Simulation summary

| Compound | Symmetry | System | Functional | Remark | Result | lab value |
|---|---|---|---|---|---|---|
| non-crystalline Si0.795B0.205:H (22 at.% H, mass density 1.981 g cm⁻³) | - | - | r2SCAN+rVV10 | a learned potential made the glass; this method failed its lab check; its conductivities tend to be low | thermal conductivity (Allen-Feldman, 100 K) 0.348 W/mK; thermal conductivity (Allen-Feldman, 150 K) 0.448 W/mK; thermal conductivity (Allen-Feldman, 200 K) 0.505 W/mK; thermal conductivity (Allen-Feldman, 250 K) 0.539 W/mK; thermal conductivity (Allen-Feldman, 400 K) 0.584 W/mK; thermal conductivity (Allen-Feldman, 500 K) 0.596 W/mK | - |
| ScPd2Si2 | Cmc21, orthorhombic | - | DFT-r2SCAN | - | shortest Pd–Si distance 2.33 Å; shortest Sc–Si distance 2.88 Å | - |
| Ac2SnS5 | Pbam, orthorhombic | - | DFT-r2SCAN | - | E_above_hull 0.0 meV per atom; energy of cohesion 4.93 eV/atom; calculated density 6.21 g/cm3; energy of formation including the spin-orbit interaction -1.792 eV/atom | - |
| Sn3Sb2Se3 | Pm-3m, cubic | - | r2SCAN+rVV10 | - | volume per atom 27 Å³/atom | - |
| Ba2RuFeO6 | P4/mmm, tetragonal | P4/mmm order with 67% unlike pairs | SOGGA | - | DOS near EF (about ±0.4 eV) 0.586 states/eV per atom; near-EF spin polarization 15.56 %; largest local spin magnetic moment μ_spin 3.494 μB | - |
| C12H12CdI2N2 | C2/c, monoclinic | - | r2SCAN+rVV10 shifted to the HSE06 gap | - | direct optical absorption onset E_onset at 1 μm⁻¹ 3.29 eV; calculated absorption edge offset above Eg 0.07 eV; direct optical absorption onset E_onset at 10 μm⁻¹ 3.89 eV; direct-transition absorption coefficient α(589 nm) 0.00 per μm; ideal PCE at 0.5 μm absorber thickness (direct transitions only) 2.1 % | - |
| Ta2VSiC4 | P3m1 | - | DFT-HSE06 | - | lowest optical-branch frequency at the BZ center (negative for an imaginary mode) 73.67 cm-1 | - |
| tetragonal perovskite BTO | - | scandium substitutional on titanium, 1 in 8 | r2SCAN+D3(BJ) | doubtful | total magnetic moment per cell 0.914 μB | - |
| InN (indium(III) nitride) | - | - | RPBE | - | B0 112 GPa | bulk modulus 144 GPa (wurtzite, X-ray diffraction) |
| senarmontite (antimony(III) oxide) | - | - | DFT-r2SCAN | - | B0 17 GPa | bulk modulus 20 GPa (powder, X-ray diffraction in a diamond anvil cell) |
| TiMnCo4 | F-43m | - | DFT-r2SCAN | - | volume per atom 12 Å³/atom | - |
| Sr8As2N3 | C2/m | - | r2SCAN+rVV10 | - | EFG Vzz (As) -6.70 ×10²¹ V/m²; quadrupole asymmetry parameter for arsenic 0.18; As quadrupolar coupling constant CQ (absolute value) 50.4 MHz; highest nuclear quadrupole resonance frequency of arsenic 25.3 MHz | - |
| ordered Cs0.5K0.5TiO6I | C2, monoclinic | - | optPBE-vdW | doubtful: it includes the strain energy of another functional's geometry | energy of mixing ΔE_mix (reference states: CsTiO6I and KTiO6I, both in space group P312) 10.92 meV per atom | - |
| alpha-quartz silicon dioxide | P3221, trigonal | sulfur–carbon defect pair (S(O)–C(O)) | DFT-HSE06 | C_O–S_O(-2) has rearranged away from the named sites | total magnetisation (charge state -2) 0 μB | - |
| niobium trisulfide-I | - | - | r2SCAN+rVV10 | - | E_above_hull 21 meV per atom; energy of cohesion 4.95 eV/atom; calculated density 4.09 g/cm3 | density 4.143 g/cm³ (distorted ZrSe3 type) |
| Sc3Ni2 | R-3 | - | DFT-r2SCAN | - | EFG Vzz (Ni) -5.43 ×10²¹ V/m²; quadrupole asymmetry parameter for nickel 0.40; Ni quadrupolar coupling constant CQ (absolute value) 21.3 MHz; highest nuclear quadrupole resonance frequency of nickel 10.9 MHz | - |
| CaLaPd | I4mm, tetragonal | La 3d core level, reference: fcc lanthanum, in space group 225 | DFT-r2SCAN | - | initial-state core-level shift 0.25 eV | - |
| Dy2CuGe6 | Amm2, orthorhombic | - | DFT-r2SCAN | - | calculated density 7.89 g/cm3 | - |
| PbInSeI | R3m, rhombohedral | - | r2SCAN+rVV10 | - | E_above_hull 66 meV per atom; energy of cohesion 3.02 eV/atom; calculated density 6.40 g/cm3; energy of formation including the spin-orbit interaction -0.481 eV/atom | - |
| Fr2KAs | P63/mmc, hexagonal | - | r2SCAN+rVV10 | - | average Bader volume of Fr 48.3 Å^3; average Bader volume of K 25.7 Å^3; average Bader volume of As 57.1 Å^3 | - |
| IrCu2Zn6 | P-3m1, trigonal | - | DFT-r2SCAN | - | real part of the dielectric constant at a wavelength of 633 nm -13; imaginary part of the relative permittivity at 633 nm 23 | - |
| non-crystalline indium aluminum tin zinc oxide (Al/(In+Al+Sn+Zn) = 0.28, Sn/(In+Al+Sn+Zn) = 0.21, Zn/(In+Al+Sn+Zn) = 0.08) | - | - | r2SCAN with HSE06's shift | a learned potential made the glass | index of refraction at 633 nm 1.976 | - |
| ScHf2Co | Pnma | - | DFT-r2SCAN | - | Im ε_inter at ħω = 0.5 eV 75; Im ε_inter at ħω = 0.75 eV 37; Im ε_inter at ħω = 1 eV 35; Im ε_inter at ħω = 1.25 eV 35; Im ε_inter at ħω = 1.5 eV 27; Im ε_inter at ħω = 2 eV 23 | - |
| KTbP2O7·2H2O | P21/c, monoclinic | - | DFT-r2SCAN | - | effective hole mass along the ab-plane normal 17 m0; hole effective mass along the b axis 21 m0 | - |
| ordered CaSb1.5As0.5P | P1, triclinic | - | PET-OMat-S (machine-learned potential) | - | B0 38 GPa | - |
| La2IrGe2 | C2/m, monoclinic | - | DFT-r2SCAN | - | 4s orbital population per Ge atom (occupied states) 1.4; barycentre of the filled part of the Ge 4s band referenced to the Fermi energy -8.52 eV; 4p orbital population per Ge atom (occupied states) 2.8; barycentre of the filled part of the Ge 4p band referenced to the Fermi energy -2.56 eV | - |
| BaNi2P4 | I4/mmm | P 2p3/2 core level | DFT-HSE06 | - | binding energy with respect to EF 129.09 eV | - |
| MgAg2Ga6 | P6/mmm, hexagonal | - | DFT-r2SCAN | - | 4d orbital population per Ag atom (occupied states) 9.8; barycentre of the filled part of the Ag 4d band referenced to the Fermi energy -5.06 eV; 4s orbital population per Ga atom (occupied states) 1.3; barycentre of the filled part of the Ga 4s band referenced to the Fermi energy -5.88 eV; 4p orbital population per Ga atom (occupied states) 2.2; barycentre of the filled part of the Ga 4p band referenced to the Fermi energy -3.99 eV | - |
| SnHgSe2 | P63mc, hexagonal | - | r2SCAN+rVV10 | - | lowest optical-branch frequency at the BZ center (negative for an imaginary mode) 11.75 cm-1 | - |
| non-crystalline LaHfON (23.6 at.% La, 16.4 at.% Hf, 43.1 at.% O and 16.8 at.% N) | - | - | r2SCAN+rVV10 | a learned potential made the glass; this method failed its lab check; its conductivities tend to be low | thermal conductivity (Allen-Feldman, 100 K) 0.414 W/mK; thermal conductivity (Allen-Feldman, 150 K) 0.542 W/mK; thermal conductivity (Allen-Feldman, 200 K) 0.631 W/mK; thermal conductivity (Allen-Feldman, 250 K) 0.691 W/mK; thermal conductivity (Allen-Feldman, 400 K) 0.781 W/mK; thermal conductivity (Allen-Feldman, 500 K) 0.807 W/mK | - |
| RuP3 | P-1 | - | DFT-r2SCAN | - | 4d orbital population per Ru atom (occupied states) 7.4; VBM-referenced center of mass of the occupied Ru 4d partial DOS -2.57 eV; 3p orbital population per P atom (occupied states) 3.3; VBM-referenced center of mass of the occupied P 3p partial DOS -4.22 eV | - |
| Mg5In | P-62m, hexagonal | - | DFT-r2SCAN | - | Im ε_inter at ħω = 3 eV 3.3; Im ε_inter at ħω = 5 eV 0.60 | - |